{"formula": "Ba6Ag2AuO", "sg": "P21/c", "xc": "DFT (r2SCAN)", "energy above the convex hull [meV/atom]": 61, "E_coh per atom [eV per atom]": 3.19, "Fermi-level density of states [per eV per atom]": 0.62, "unenhanced Sommerfeld coefficient γ [mJ/(mol K²)]": 14.6, "mass per unit volume [g cm⁻³]": 5.53, "SOC-corrected formation energy [eV per atom]": -0.770}
{"formula": "amorphous copper-yttrium-aluminum-silicon (56 at.% Cu, 21 at.% Y, 8 at.% Al and 15 at.% Si)", "xc": "DFT (r2SCAN)", "remark": "a learned potential made the glass", "DOS(EF) [per eV per atom]": 0.40, "bare Sommerfeld coefficient [×10⁻⁴ k_B/K per atom]": 1.13}
{"formula": "SrTe2", "sg": "I4/mcm", "xc": "r2SCAN+rVV10", "phonon entropy at 50 K [J/(mol K)]": 27.0, "phonon entropy at 100 K [J/(mol K)]": 64.2, "phonon entropy at 200 K [J/(mol K)]": 111.3, "phonon entropy at 298 K [J/(mol K)]": 140.4, "phonon entropy at 600 K [J/(mol K)]": 192.0, "phonon entropy at 1000 K [J/(mol K)]": 230.1}
{"formula": "OsCe₃", "sg": "Pnma, orthorhombic", "xc": "DFT (r2SCAN)", "energy above the convex hull [meV/atom]": 16, "E_coh per atom [eV per atom]": 5.15, "Fermi-level density of states [per eV per atom]": 1.74, "unenhanced Sommerfeld coefficient γ [mJ/(mol K²)]": 16.40, "mass per unit volume [g cm⁻³]": 8.97, "SOC-corrected formation energy [eV per atom]": -0.127}
{"formula": "amorphous silicon-tellurium-selenium (12 at.% Si, 80 at.% Te and 8 at.% Se)", "xc": "r2SCAN+rVV10", "remark": "a learned potential made the glass", "vibrational entropy S_vib at 300 K [k_B per atom]": 5.74, "zero point energy EZP [meV/atom]": 22.1}
{"formula": "SnRh₆Cr", "sg": "P4/mmm, tetragonal", "xc": "PBEsol+DMFT", "Sommerfeld parameter γ [mJ/(mol K²)]": 21.208}
{"formula": "VHf₂S₂Se₄", "sg": "Cm, monoclinic", "case": "+2% equibiaxial strain in (001)", "xc": "PBEsol+DMFT", "Sommerfeld parameter γ [mJ/(mol K²)]": 65.817}
{"formula": "LaAgC", "sg": "C2/m", "xc": "DFT (r2SCAN)", "energy above the convex hull [meV/atom]": 47, "E_coh per atom [eV per atom]": 5.07, "Fermi-level density of states [per eV per atom]": 0.44, "unenhanced Sommerfeld coefficient γ [mJ/(mol K²)]": 3.09, "mass per unit volume [g cm⁻³]": 6.87}
{"formula": "Ba2RuRhGe2", "sg": "P-4m2", "xc": "PBEsol+DMFT", "Sommerfeld parameter γ [mJ/(mol K²)]": 8.574}
{"formula": "Pd₃Ca₃Ge₂", "sg": "Pnma, orthorhombic", "xc": "DFT (r2SCAN)", "energy above the convex hull [meV/atom]": 23, "E_coh per atom [eV per atom]": 4.10, "Fermi-level density of states [per eV per atom]": 0.39, "unenhanced Sommerfeld coefficient γ [mJ/(mol K²)]": 7.36, "mass per unit volume [g cm⁻³]": 5.69}
{"formula": "Zn₃PtBa₄", "sg": "Pmm2, orthorhombic", "xc": "DFT (r2SCAN)", "energy above the convex hull [meV/atom]": 40, "E_coh per atom [eV per atom]": 2.65, "Fermi-level density of states [per eV per atom]": 0.87, "unenhanced Sommerfeld coefficient γ [mJ/(mol K²)]": 16.32, "mass per unit volume [g cm⁻³]": 5.74, "SOC-corrected formation energy [eV per atom]": -0.360}
{"formula": "GaZn₁₁Zr", "sg": "C2/m, monoclinic", "xc": "DFT (r2SCAN)", "energy above the convex hull [meV/atom]": 38, "E_coh per atom [eV per atom]": 2.02, "Fermi-level density of states [per eV per atom]": 0.24, "unenhanced Sommerfeld coefficient γ [mJ/(mol K²)]": 7.3, "mass per unit volume [g cm⁻³]": 7.63}
{"formula": "ZnNi₈Ir₂", "sg": "C2/m, monoclinic", "xc": "PBEsol+DMFT", "Sommerfeld parameter γ [mJ/(mol K²)]": 55.97}
{"formula": "SiO₂", "sg": "I4̄2d, tetragonal", "lab value": "SiO2 (amorphous): heat capacity = 43.8 J/(mol K) (273 to 373 K)", "xc": "r2SCAN, harmonic, at constant volume", "harmonic heat capacity CV at 298 K (r2SCAN) [J/(mol K)]": 44.1}
{"formula": "Cd₂BeS₂Se", "sg": "I4̄m2, tetragonal", "xc": "DFT (PBEsol)", "lowest zone-centre optic mode frequency (negative when imaginary) [cm-1]": 43.76, "mean linear expansion coefficient α at 300 K [×10⁻⁶ K⁻¹]": 5.392, "mode-averaged Grüneisen parameter at T = 300 K": 0.626, "Cp at 300 K [J/(mol K)]": 134.82, "entropy at 298.15 K [J/(mol K)]": 192.60}
{"formula": "Pt₃CaO₆", "sg": "Cmmm, orthorhombic", "xc": "DFT (r2SCAN)", "phonon entropy at 50 K [J/(mol K)]": 11, "phonon entropy at 100 K [J/(mol K)]": 43, "phonon entropy at 200 K [J/(mol K)]": 114, "phonon entropy at 298 K [J/(mol K)]": 178, "phonon entropy at 600 K [J/(mol K)]": 325, "phonon entropy at 1000 K [J/(mol K)]": 445}
{"formula": "Ti2CrIr2CuGa2", "sg": "P-4m2", "case": "+1.5% uniaxial strain along [100]", "xc": "PBEsol+DMFT", "Sommerfeld parameter γ [mJ/(mol K²)]": 42.016}
{"formula": "In₂F₃", "sg": "C2/m, monoclinic", "xc": "DFT (r2SCAN)", "phonon entropy at 50 K [J/(mol K)]": 26.5, "phonon entropy at 100 K [J/(mol K)]": 66.5, "phonon entropy at 200 K [J/(mol K)]": 129.5, "phonon entropy at 298 K [J/(mol K)]": 174.0, "phonon entropy at 600 K [J/(mol K)]": 257.0, "phonon entropy at 1000 K [J/(mol K)]": 320.0}
{"formula": "Mn₇Ca₂P₄", "sg": "Pmn2₁, orthorhombic", "xc": "DFT (r2SCAN)", "energy above the convex hull [meV/atom]": 94, "E_coh per atom [eV per atom]": 3.77, "Fermi-level density of states [per eV per atom]": 0.68, "unenhanced Sommerfeld coefficient γ [mJ/(mol K²)]": 20.9, "mass per unit volume [g cm⁻³]": 4.73}
{"formula": "GdCo3", "sg": "R-3m", "lab value": "density = 9.26 g/cm³", "xc": "DFT (r2SCAN)", "energy above the convex hull [meV/atom]": 0.0, "E_coh per atom [eV per atom]": 4.63, "Fermi-level density of states [per eV per atom]": 0.78, "unenhanced Sommerfeld coefficient γ [mJ/(mol K²)]": 7.36, "mass per unit volume [g cm⁻³]": 9.33}
{"formula": "Co₇LuCa₂P₃", "sg": "I4̄m2, tetragonal", "xc": "PBEsol+DMFT", "Sommerfeld parameter γ [mJ/(mol K²)]": 72.81}
{"formula": "Ga3NP2", "sg": "Imm2", "xc": "DFT (PBEsol)", "lowest zone-centre optic mode frequency (negative when imaginary) [cm-1]": 103.0, "mean linear expansion coefficient α at 300 K [×10⁻⁶ K⁻¹]": 5.447, "mode-averaged Grüneisen parameter at T = 300 K": 0.830, "Cp at 300 K [J/(mol K)]": 125.70, "entropy at 298.15 K [J/(mol K)]": 141.54}
{"formula": "Zn₁₆AuHf₂", "sg": "R3m, rhombohedral", "xc": "DFT (r2SCAN)", "energy above the convex hull [meV/atom]": 16, "E_coh per atom [eV per atom]": 2.25, "Fermi-level density of states [per eV per atom]": 0.21, "unenhanced Sommerfeld coefficient γ [mJ/(mol K²)]": 9.1, "mass per unit volume [g cm⁻³]": 9.49, "SOC-corrected formation energy [eV per atom]": -0.157}
{"formula": "Mg8IrPt2", "sg": "C2/m", "xc": "DFT (r2SCAN)", "energy above the convex hull [meV/atom]": 29, "E_coh per atom [eV per atom]": 3.45, "Fermi-level density of states [per eV per atom]": 0.34, "unenhanced Sommerfeld coefficient γ [mJ/(mol K²)]": 8.9, "mass per unit volume [g cm⁻³]": 6.50, "SOC-corrected formation energy [eV per atom]": -0.504}
{"formula": "RhLaGe₃", "sg": "Fmm2, orthorhombic", "lab value": "RhLaGe3 (I4mm): Sommerfeld coefficient = 4.92 mJ/(mol K²) (by heat capacity, on a single crystal)", "xc": "PBEsol+DMFT", "Sommerfeld parameter γ [mJ/(mol K²)]": 3.530}
{"formula": "AuCo₅", "sg": "Cmmm, orthorhombic", "xc": "PBEsol+DMFT", "Sommerfeld parameter γ [mJ/(mol K²)]": 181.02}
{"formula": "WTiTa₂C₂", "sg": "P3m1, trigonal", "xc": "PBEsol+DMFT", "Sommerfeld parameter γ [mJ/(mol K²)]": 2.556}
{"formula": "ordered Mg₀.₅Hg₀.₅S", "sg": "Cm, monoclinic", "xc": "DFT (r2SCAN)", "phonon entropy at 50 K [J/(mol K)]": 14.4, "phonon entropy at 100 K [J/(mol K)]": 28.8, "phonon entropy at 200 K [J/(mol K)]": 52.8, "phonon entropy at 298 K [J/(mol K)]": 70.0, "phonon entropy at 600 K [J/(mol K)]": 103.2, "phonon entropy at 1000 K [J/(mol K)]": 128.2}
{"formula": "InZnAg₃", "sg": "P2₁3, cubic", "xc": "a learned potential, harmonic, at constant volume, without any electrons' part, on a structure that the potential relaxed and DFT didn't", "harmonic heat capacity at 298 K by a learned potential [J/(mol K)]": 121.5}
{"formula": "CaAg6Zn6", "sg": "Immm", "xc": "DFT (r2SCAN)", "energy above the convex hull [meV/atom]": 0.0, "E_coh per atom [eV per atom]": 2.32, "Fermi-level density of states [per eV per atom]": 0.30, "unenhanced Sommerfeld coefficient γ [mJ/(mol K²)]": 9.4, "mass per unit volume [g cm⁻³]": 8.26}
{"formula": "La3BiO2", "sg": "I4/mmm", "xc": "DFT (r2SCAN)", "energy above the convex hull [meV/atom]": 96, "E_coh per atom [eV per atom]": 5.71, "Fermi-level density of states [per eV per atom]": 0.63, "unenhanced Sommerfeld coefficient γ [mJ/(mol K²)]": 8.94, "mass per unit volume [g cm⁻³]": 7.60, "SOC-corrected formation energy [eV per atom]": -2.408}
{"formula": "Cu3AsSeS3", "sg": "Cm", "xc": "DFT (r2SCAN)", "energy above the convex hull [meV/atom]": 33, "E_coh per atom [eV per atom]": 3.50, "Fermi-level density of states [per eV per atom]": 0.09, "unenhanced Sommerfeld coefficient γ [mJ/(mol K²)]": 1.60, "mass per unit volume [g cm⁻³]": 4.84}